formula & space group & system & experimental value & functional & remark & result \\
\hline
MgZrIrGa & F-43m & - & - & r²SCAN & - & energy above hull 95 meV/atom; cohesive energy 4.96 eV/atom; states at Fermi level 0.37 per eV per atom; unenhanced Sommerfeld coefficient 3.52 mJ/(mol K²); density 9.24 g/cm³; formation energy with spin-orbit coupling -0.609 eV/atom \\
CuNi$_{2}$Si & I4/mcm & with the lattice vectors of PtNi$_{2}$Si & - & PBEsol+DMFT & - & electronic heat capacity coefficient γ 5.952 mJ/(mol K²) \\
β-Ta & P42/mnm & - & density 16.326 g/cm³ (β); Ta (Im-3m): heat capacity 25 J/(mol K) (293 K, listed as c_v); Ta (P-421m): volume 18.41 Å³/atom (diffraction); Ta (bcc, Im-3m): bulk modulus 200 GPa & r²SCAN & - & volume at 300 K 18.53 Å³/atom; density at 300 K 16.21 g/cm³; static bulk modulus 204 GPa; bulk modulus at 0 K 204 GPa; bulk modulus at 300 K 201 GPa; heat capacity at constant pressure at 300 K 24.8 J/(mol K) \\
LiSr$_{3}$PtO$_{6}$ & R-3c & - & - & r²SCAN & - & energy above hull 0.0 meV/atom; cohesive energy 4.95 eV/atom; states at Fermi level 0.50 per eV per atom; unenhanced Sommerfeld coefficient 13.0 mJ/(mol K²); density 6.24 g/cm³; formation energy with spin-orbit coupling -2.269 eV/atom \\
amorphous Fe85B5Co5P5 & - & - & - & r²SCAN & a learned potential made the glass; some cells are partly ordered & vibrational entropy at 300 K 3.44 k_B per atom; zero-point energy 39.8 meV/atom \\
CaMnCoSi$_{2}$ & I-4m2 & - & - & r²SCAN & - & energy above hull 45 meV/atom; cohesive energy 4.35 eV/atom; states at Fermi level 0.32 per eV per atom; unenhanced Sommerfeld coefficient 3.75 mJ/(mol K²); density 4.41 g/cm³ \\
Sc$_{2}$Ta$_{4}$In$_{3}$C$_{3}$ & C2/c & - & - & r²SCAN & - & energy above hull 24 meV/atom; cohesive energy 6.45 eV/atom; states at Fermi level 0.39 per eV per atom; unenhanced Sommerfeld coefficient 11.2 mJ/(mol K²); density 10.15 g/cm³; formation energy with spin-orbit coupling -0.624 eV/atom \\
CoPt$_{2}$ & P-3m1 & - & - & r²SCAN & - & energy above hull 40 meV/atom; cohesive energy 5.48 eV/atom; states at Fermi level 0.84 per eV per atom; unenhanced Sommerfeld coefficient 5.91 mJ/(mol K²); density 17.56 g/cm³; formation energy with spin-orbit coupling -0.097 eV/atom \\